## lead fluorobromide (001)/cuprous oxide (110) interface
r2SCAN+rVV10 results
closest atomic contact across the interface: 2.33 Å

## NbSi2 on CdSe(000-1)
DFT-r2SCAN results
interfacial energy: 1.52 J/m²

## rhombohedral Y8P3NS4 (space group No. 166)
DFT-r2SCAN results
elastic stiffness constant C11: 187 GPa
elastic stiffness constant C12: 48.4 GPa
elastic stiffness constant C13: 62.6 GPa
elastic stiffness constant C33: 162 GPa
elastic stiffness constant C44: 81.7 GPa
elastic stiffness constant C14: -21.6 GPa

## orthorhombic Bi2Se3 (space group No. 62)
r2SCAN+SOC results
remark: The undoped crystal's own electrons and holes change the coefficient by 10 μV/K or more up to 10¹⁸ per cm³ at 600 K and up to 10¹⁹ at 900 K, and the second set's often at heavier doping and lower temperature too. Those values, of which some even have their sign reversed, hang on the gap, and on giving electrons and holes the same relaxation time. r2SCAN usually makes a gap too narrow. HSE06 gives these bands a gap of 0.99 eV
σ/τ (undoped, 600 K): 0.0049 ×10¹⁸ per Ω m s
σ/τ (undoped, 900 K): 0.098 ×10¹⁸ per Ω m s

## rhombohedral Li4AgU3S8 (space group No. 166)
DFT-r2SCAN results
absolute local spin moment on U including SOC: 2.00 μ_B
net spin moment μS from a spin-orbit calculation: 6.66 μB per formula unit

## trigonal CeAuSiH (space group No. 164)
DFT-r2SCAN results
ρλ figure of merit along the worst transport axis: 41.4 ×10⁻¹⁶ Ω m²

## tetragonal TiV2Pt (space group No. 131)
DFT-r2SCAN results
first-neighbor distance r(V–V): 2.42 Å
first-neighbor distance r(Ti–Ti): 2.44 Å
shortest V–Pt bond length: 2.71 Å

## HfZrTiNi2Pd2As4 (space group Pm)
DFT-r2SCAN results
Ni 3d PDOS per atom integrated over occupied states: 8.9
occupied Ni 3d band center relative to the Fermi level: -2.38 eV
Pd 4d PDOS per atom integrated over occupied states: 9.2
occupied Pd 4d band center relative to the Fermi level: -3.78 eV
As 4s PDOS per atom integrated over occupied states: 1.6
occupied As 4s band center relative to the Fermi level: -12.18 eV

## triclinic NbGe5 (space group No. 1)
DFT-r2SCAN results
computed VBM–CBM gap: 0.00 eV

## K2NaBi (space group P63/mmc), (10-10) surface, 14.8 Å film
DFT-PBEsol results
surface formation energy: 0.48 J/m²

## rhombohedral Pt3AuSi6 (space group No. 166)
DFT-PBEsol results
formation energy: -0.45 eV/atom

## YFe6Ga6 (space group Immm)
DFT-r2SCAN results
magnetisation μ0M: 0.83 T
spin polarization at the Fermi level: 46 %
measured: YFe6Ga6 (alloy, I4/mmm): saturation moment per atom 0.6615 μB (magnetization)

## orthorhombic HfTiP (space group No. 62)
DFT-r2SCAN results
Hf 5d PDOS per atom integrated over occupied states: 3.2
occupied Hf 5d band center relative to the Fermi level: -2.38 eV
Ti 3d PDOS per atom integrated over occupied states: 3.1
occupied Ti 3d band center relative to the Fermi level: -1.48 eV
P 3p PDOS per atom integrated over occupied states: 3.8
occupied P 3p band center relative to the Fermi level: -4.36 eV

## rhombohedral TlAgCa2Br6 (space group No. 146)
r2SCAN+rVV10 shifted to the HSE06 gap results
direct absorption onset at α = 1 μm⁻¹: 4.47 eV
computed absorption threshold measured from the band-gap energy: 0.08 eV
direct absorption onset at α = 10 μm⁻¹: 4.88 eV
α_dir(589 nm): 0.00 per μm
η_max of an ideal 0.5 μm thick solar cell (direct transitions only): 0.0 %

## zinc-blende ZnSe (space group F-43m), +1.5% uniaxial strain along [110]
DFT-PBEsol results
lowest zone-center optical phonon frequency (negative if imaginary): 205.4 cm⁻¹

## orthorhombic SrPd3Al2 (space group No. 63)
DFT-r2SCAN results
average interband contribution to Im(ε) in the 800–2500 nm range: 41

## rhombohedral HfZrVSe6 (space group No. 146), using the HfZrVS6 cell parameters
optB88-vdW results
density of electronic states g(E) within roughly 0.2 eV on either side of the Fermi level: 0.482 states/eV per atom
spin polarisation near the Fermi level: 76.35 %
maximum local spin moment: 1.208 μ_B

## cubic Cu3Si (space group No. 225)
DFT-PBEsol results
density of electronic states g(E) within roughly 0.2 eV on either side of the Fermi level: 0.224 states/eV per atom
average Fermi velocity: 10.89 10⁵ m/s
elastic tensor component C11: 158.2 GPa
elastic tensor component C12: 167.3 GPa
elastic tensor component C44: 97.98 GPa

## orthorhombic ordered W0.75Mo0.25Si2 (space group No. 65), (010)-plane biaxial strain: +3.6%, cell clamped out of plane
DFT-r2SCAN results
computed VBM–CBM gap: 0.00 eV

## rock-salt CdS (space group Fm-3m), Ho on Cd's site
DFT-HSE06 results
remark: 4f levels left out
(0/+1) CTL above the VBM: 1.24 eV
(0/+1) CTL below the CBM: 0.00 eV

## wurtzite ZnO (space group P63mc), F on O's site next to Sn on Zn's site
DFT-HSE06 results
Eb ((F_O-Sn_Zn)⁺³ formed from F_O⁺¹ + Sn_Zn⁺², isolated defects minus complex): -1.19 eV
Eb ((F_O-Sn_Zn)⁺¹ formed from F_O⁺¹ + Sn_Zn⁺¹ + e⁻, isolated defects minus complex): 0.80 eV

## orthorhombic EuGa2Se2S2 (space group No. 66)
r2SCAN+rVV10 results
largest local spin moment inside an integration sphere: 6.89 μ_B

## tetragonal Ba4Fe3MoO12 (space group No. 123)
r2SCAN+U results
O 2p PDOS per atom integrated over occupied states: 5.1
centre of gravity of the occupied O 2p states with respect to the top of the valence band: -2.40 eV

## hexagonal BaP (space group No. 189)
r2SCAN and r2SCAN+rVV10 results
remark: signs depend on the cell's orientation
electronic contribution to the Pockels coefficient r11: 0.07 pm/V